DFT results

With DFT-PBE, we obtain for the (331) surface of fluorite-type LaH2 in Fm-3m an E_vac − E_F of 2.02 eV.
Calculations on Sr6CuS3 in R3m (spin-unpolarized) with DFT (r2SCAN) yield a calculated band gap of 0.00 eV.
Calculations on Ag2YBiS4 in R-3m with hybrid DFT (HSE06) yield a calculated direct band gap of 2.01 eV.
Calculations on B3 TiC with DFT-PBEsol (remark: doubtful) yield an orientationally averaged effective hole mass (harmonic average) of 0.820 mₑ.
With r2SCAN+rVV10, we obtain for CsTa3Te3 in P2_1/m an average volume per atom of 30.7 Å³/atom.
Calculations on Pb3(CO3)2F2 in C2 with hybrid DFT (HSE06) yield a calculated direct band gap of 5.26 eV.
With HSEsol, we obtain for RbAuSe2 in C2/c an average volume per atom of 31.8 Å³/atom.
Calculations on CoFe4GaO8 in R3m with r2SCAN+U yield a net spin moment of 0.57 Bohr magnetons per atom.
With hybrid DFT (HSE06), we obtain for Cs2Po in Fm-3m a calculated direct band gap of 2.62 eV.
With hybrid DFT (HSE06), we obtain for Li3BiBr6 in P31m a calculated direct band gap of 4.23 eV.
With DFT (r2SCAN), we obtain for L10 TiGa a ρ_ph(300 K) along the best-conducting direction (r2SCAN) of 12.23 micro-ohm cm, a resistivity anisotropy ρ_max/ρ_min (r2SCAN) of 2.19, a ρ_ph(77 K) from Ziman's formula with r2SCAN of 1.85 micro-ohm cm, a r2SCAN phonon-limited TCR at 300 K of 0.379 % per K, a r2SCAN Drude scattering time τ at 300 K of 12.8 fs and a r2SCAN plasma frequency of 5.06 eV.
With DFT-PBEsol, we obtain for SrAg5 in P6/mmm an electronic density of states near the Fermi level (within about 0.2 eV) of 0.409 states/eV per atom.
Calculations on LiBeSi in P4/nmm with DFT (r2SCAN) yield a calculated density of 1.80 g/cm³, a decomposition energy (negative if stable) of 132 meV/atom, a cohesive energy per atom of 3.36 eV/atom and a DOS at E_F of 0.24 per eV per atom.
Calculations on cubic Ca3PCl3 with r2SCAN+rVV10 yield a ΔH_f of -2.37 eV/atom.
With vdW-DF2, we obtain for TiSb2 in I4/mcm ((001) biaxial strain, ε = +0.5%) (remark: doubtful) an electronic density of states near the Fermi level (within about 0.2 eV) of 0.368 states/eV per atom.
With DFT-PBEsol, we obtain for anti-rutile Ti2N (+1.6% uniaxial strain parallel to [110]) an average volume per atom of 12.1 Å³/atom. As measured, unstrained Ti2N (P42/mnm) has a volume of 12.37 Å³/atom (diffraction).